First-principles data

| crystal | space group | method | bulk modulus [GPa] | observed |
|---|---|---|---|---|
| SmF3 | Pnma | r2SCAN | 127 | - |
| Cs3FeBr5 | I4/mcm | r2SCAN | 12 | - |
| CaLa5S8 | I-4 | PET-OMat-S (machine-learned potential) | 67 | - |
| Ba7Sb3O2 | I4/mmm | r2SCAN+rVV10 | 40 | - |
| Mg14TiCu | P-6m2 | r2SCAN | 45 | - |
| MgAg2ZnAl | P3m1 | r2SCAN | 80 | - |
| Hf3VMn8 | P3m1 | r2SCAN | 88 | - |
| ErZn2 | Imma | r2SCAN | 78 | - |
| Fe3Pd3Pt2 | C222 | r2SCAN | 202 | - |
| CaB6 | Pm-3m | PBE+D3 | 155 | bulk modulus = 170 GPa (powder, synchrotron XRD in a diamond anvil cell at room temperature) |
| Fe4Al3 | P1 | r2SCAN | 134 | - |
| fluorite CaF2 | - | LDA | 102 | bulk modulus = 84.5 GPa (298 K, ultrasonic pulse superposition) |
| LaRuGa | P4/nmm | r2SCAN | 62 | - |
| AgTe2Se4 | P-1 | r2SCAN+rVV10 | 39 | - |
| HfZrNiIr | F-43m | r2SCAN | 176 | - |
| Hf4Tl3C2 | P-6m2 | r2SCAN | 120 | - |
| Ni8Pt3Zn | P4/mmm | PBEsol | 228 | - |
| Sn3Ge2Si7 | P3m1 | PET-OMat-S (machine-learned potential) | 63 | - |
| Sc4C3 | I-43d | PBEsol | 124 | bulk modulus = 157 GPa |
| CrNi3S4 | P-43m | PET-OMat-S (machine-learned potential) | 62 | - |
| CaPtGe | Imm2 | r2SCAN | 95 | - |
| HfZr2Zn2 | P4/mbm | r2SCAN | 111 | - |
| Ca3GaO | Pm-3m | r2SCAN | 56 | - |
| USi3 | Pm-3m | HSE06 | 148 | - |
| Li2FeW2O8 | P-1 | r2SCAN+U | 110 | - |
| BaSrZnWO6 | F-43m | r2SCAN | 148 | - |
| YMn6Si6 | P6/mmm | r2SCAN | 156 | - |
| LiSr3VO6 | R-3c | PBEsol | 110 | - |
| Ga4NPAs2 | I-42m | r2SCAN | 94 | - |
| Re2Co21B6 | Fm-3m | r2SCAN | 265 | - |
| Fe5Cr(PO4)6 | R3 | r2SCAN+U | 157 | - |
| CaPdCu2Si | Imm2 | r2SCAN | 98 | - |